{"formula": "PdRu3Si3Zr2", "sg": "Amm2", "xc": "MACE-MPA-0 (machine-learned potential)", "Hill-averaged shear modulus G_H [GPa]": 70.55, "aggregate Young's modulus Y (VRH) [GPa]": 188.7, "VRH Poisson's ratio": 0.337, "longitudinal sound speed in the polycrystalline material [km s⁻¹]": 5.945, "shear sound speed (polycrystalline) [km s⁻¹]": 2.948, "Debye characteristic temperature from elastic data [K]": 396.2}
{"formula": "HP-AgErSn", "xc": "r²SCAN", "mean net atomic charge of Er from Bader analysis [e]": 1.54, "mean net atomic charge of Ag from Bader analysis [e]": -0.53, "mean net atomic charge of Sn from Bader analysis [e]": -1.01}
{"formula": "Si/Si0.875Sn0.125 on Si0.25Ge0.75(110)", "xc": "HSE06 with spin–orbit coupling", "conduction band lineup (Si0.875Sn0.125 measured from Si) [eV]": 0.108, "valence band lineup (Si measured from Si0.875Sn0.125) [eV]": -0.172, "calculated band gap of Si [eV]": 0.909, "calculated band gap of Si0.875Sn0.125 [eV]": 0.845}
{"formula": "MnFe3PtPd", "sg": "Pmm2", "xc": "TM", "remark": "doubtful: the cells may be in different spin or electronic states, so their differences needn't come from the stated change", "electronic density of states near the Fermi level (within about 0.2 eV) [states/eV per atom]": 0.838, "spin polarization around the Fermi energy [%]": -34.80, "largest local magnetic moment (spin contribution) [μ_B]": 3.134}
{"formula": "melt-quenched amorphous Hf-Sr-Al-Zr-O (cation ratio Hf:Sr:Al:Zr = 58:29:7:6)", "xc": "r²SCAN", "remark": "a learned potential made the glass", "static dielectric constant ε_0": 15.654}
{"formula": "AsCNbTa", "sg": "P-6m2", "xc": "r²SCAN", "modulus of rigidity (G) [GPa]": 135, "tensile modulus [GPa]": 337, "ν": 0.25, "mass per unit volume [g/cm^3]": 10.5, "K [GPa]": 223, "elastic anisotropy (universal index)": 0.29}
{"formula": "IrPd2Ru", "sg": "R3m", "xc": "r²SCAN", "remark": "metallic, and in good metals electrons carry most of the heat", "B/G": 2.53, "longitudinal speed of sound [km s⁻¹]": 5.14, "transverse sound velocity [km s⁻¹]": 2.61, "mean acoustic wave velocity [km s⁻¹]": 2.93, "θ_D [K]": 359, "minimum lattice thermal conductivity [W m⁻¹ K⁻¹]": 0.98}
{"formula": "AlCu5Zn4", "sg": "P4/mmm", "xc": "HISS", "calculated bandgap [eV]": 0.00}
{"formula": "Ba2K3NpSe6", "sg": "C2/m", "xc": "HSE06", "calculated direct band gap [eV]": 1.05}
{"formula": "Ca2RhBi2", "sg": "C2/m", "xc": "r²SCAN+rVV10", "N(E_F) including spin-orbit coupling [per eV per atom]": 0.59}
{"formula": "Al2STe2", "sg": "Imm2", "case": "on the lattice of Ga2STe2", "xc": "r²SCAN", "remark": "doubtful: two programs disagree under PBEsol", "⟨d_NN⟩ [angstrom]": 2.374, "d_avg (Al site to first-shell neighbours) [angstrom]": 2.194}
{"formula": "Ni3Al on amorphous HfSiO4", "xc": "r²SCAN with HSE06 band edges", "remark": "a learned potential made the glass; doubtful", "hole Schottky barrier [eV]": 4.362}
{"formula": "KN3", "sg": "P4/mmm", "xc": "HSE06+BSE", "binding energy of the lowest zero-momentum exciton [eV]": 2.910}
{"formula": "Ag2GaLa2", "sg": "C2/m", "xc": "r²SCAN", "volume-normalized absorption cross section of a small nanosphere in water (400–700 nm) [μm²/μm³]": 26, "volume-normalized absorption cross section of a small nanosphere in water (700–1350 nm) [μm²/μm³]": 5.7}
{"formula": "P4/nmm BiOCl(001) on Fd-3m MgRh2O4(100)", "xc": "r²SCAN+rVV10", "shortest distance across the interface [angstrom]": 2.18}
{"formula": "wurtzite CoO", "xc": "r²SCAN+U", "atomic volume [Å^3/atom]": 11.9, "observed": "CoO (Fm-3m): volume = 9.68 Å³/atom (diffraction)"}
{"formula": "rock-salt SeSn", "sg": "Fm-3m", "case": "-4.5% uniaxial strain along [111]", "xc": "PBEsol", "minimum optical phonon frequency ω_min at the Γ point (imaginary modes negative) [1/cm]": 30.11}
{"formula": "BiLa6P2Te3", "sg": "C2/m", "xc": "r²SCAN+rVV10", "electric field gradient V_zz at Bi [×10²¹ V/m²]": 6.57, "EFG asymmetry (Bi)": 0.04, "Bi quadrupolar coupling constant C_Q (absolute value) [MHz]": 67.0, "max. NQR freq. (Bi) [MHz]": 11.2, "electric field gradient V_zz at P [×10²¹ V/m²]": -0.54, "EFG asymmetry (P)": 0.68}
{"formula": "IrRh3Sb4Sr2", "sg": "P-4m2", "case": "iridium-193 Mössbauer spectra", "xc": "r²SCAN", "δ(Ir) relative to metallic Ir [mm/s]": -0.85}
{"formula": "Al7GaP8", "sg": "P3m1", "xc": "PBEsol", "incompressibility [GPa]": 87}
{"formula": "KCeHgCl6", "sg": "P-31c", "xc": "r²SCAN+rVV10", "electric field gradient V_zz at K [×10²¹ V/m²]": 0.094, "EFG asymmetry (K)": 0.00, "K quadrupolar coupling constant C_Q (absolute value) [MHz]": 0.137, "max. NQR freq. (K) [MHz]": 0.069, "electric field gradient V_zz at Cl [×10²¹ V/m²]": 6.94, "EFG asymmetry (Cl)": 0.67}
{"formula": "GeMn3", "sg": "Pm-3m", "case": "-1.5% uniaxial strain along [001]", "xc": "PBEsol", "electronic density of states near the Fermi level (within about 0.2 eV) [states/eV per atom]": 1.118, "mean carrier speed at the Fermi energy [10⁵ m/s]": 1.884, "spin polarization around the Fermi energy [%]": 61.01, "largest local magnetic moment (spin contribution) [μ_B]": 1.677, "magnetocrystalline anisotropy per atom (positive favours an easy axis over an easy plane) [meV/atom]": 0.035, "E_MCA/V (easy axis positive) [MJ/m³]": 0.478, "observed": "unstrained GeMn3 (D0_22, I4/mmm): magnetic anisotropy constant = 0.91 MJ/m³ (298 K); unstrained GeMn3 (hexagonal, breathing kagome, P63/mmc): ordered moment = 2.2 μB (for Mn, 10 K, polarized neutron diffraction)"}
{"formula": "CdMgSe3Zn", "sg": "P3m1", "case": "Al atom occupying a Zn lattice site (Al_Zn) (site 2 of 2), 1 in 6", "xc": "MS0", "remark": "doubtful: the moment doesn't fit the electron count, so bands are partly filled on this k-mesh", "total spin magnetic moment of the cell [μ_B]": 0.552, "largest local magnetic moment (spin contribution) [μ_B]": 0.045}
{"formula": "B6Ge2O16Sr3", "sg": "P-1", "xc": "r²SCAN", "energy offset between the first and second valence bands [eV]": 0.03}
{"formula": "(101)-oriented BaBiFMg surface", "sg": "P4/nmm", "case": "top layer Ba, then MgF", "xc": "r²SCAN+rVV10", "outward shift δz of outer Ba atoms with respect to mid-slab [angstrom]": -0.34}
{"formula": "BeMg2Te3", "sg": "Cmc21", "xc": "DD-r²SCANH", "calculated E_g (direct) [eV]": 4.094, "50th-percentile optical transition energy [eV]": 6.386}
{"formula": "CdSn23O36", "sg": "P1", "xc": "rev-vdW-DF2", "mass per unit volume [g/cm^3]": 5.49, "ΔE vs. competing phases [meV/atom]": 56}
{"formula": "Br2ClMnRb", "sg": "R-3m", "xc": "r²SCAN+U+rVV10", "Cl quadrupolar coupling constant C_Q (absolute value) [MHz]": 19.4, "max. NQR freq. (Cl) [MHz]": 9.69}
{"formula": "platinum substitution for molybdenum at the MoSi2(001)/Si(110) interface", "case": "0.8×10¹⁴ per cm²", "xc": "r²SCAN", "remark": "the contact is strongly strained; an idealized interface; this method failed its lab check", "segregation energy from bulk MoSi2 [eV]": -1.04}
{"formula": "Ba2OTe", "sg": "P4/nmm", "case": "vacant Te site (Va_Te)", "xc": "r²SCAN+rVV10 with HSE06 band edges", "(2+/1+) thermodynamic transition level above the valence band edge [eV]": 1.45, "(2+/1+) thermodynamic transition level below the conduction band edge [eV]": 1.15, "(1+/0) thermodynamic transition level above the valence band edge [eV]": 2.46, "(1+/0) thermodynamic transition level below the conduction band edge [eV]": 0.14}
{"formula": "CH7N5O3", "sg": "P-1", "xc": "r²SCAN+rVV10", "formation energy [eV atom⁻¹]": -0.35}
{"formula": "BaAu2AgZn2", "sg": "P-3m1", "xc": "MACE-MPA-0 (machine-learned potential)", "remark": "without LO-TO splitting", "highest phonon wavenumber at q = 0 (without LO–TO splitting) [1/cm]": 140}